Q: What does EAM (force field) give for Mg2ZrCu (I4/mmm, No. 139)?
A: The K_0 is 82 GPa.

Q: What does HSE06 give for Sr2NH (P-3m1, No. 164)?
A: The K_0 is 40 GPa.

Q: What does r2SCAN give for La2Pd2In3 (C2/m, No. 12)?
A: The K_0 is 76 GPa.

Task: estimate the PET-MAD-S 1.6 (machine-learned potential) result for V3InC2 (P63/mmc, No. 194).
Answer: K_0 165 GPa

Q: What does PBEsol give for Na2H4ScO4Cl (P4/nmm, No. 129)?
A: The K_0 is 31 GPa.

Q: What does PET-MAD-S 1.6+D3(BJ) (machine-learned potential) give for InGaAlAs3 (P3m1, No. 156)?
A: The K_0 is 64 GPa.

Task: estimate the r2SCAN result for Ba3Ag2Sn2 (C2/m, No. 12).
Answer: K_0 31 GPa

Q: What does r²SCAN+rVV10 give for orthorhombic BaSi2 (Pnma)?
A: The K_0 is 36 GPa.
In the lab, it shows a bulk modulus of 27.94 GPa (powder, high-pressure X-ray diffraction).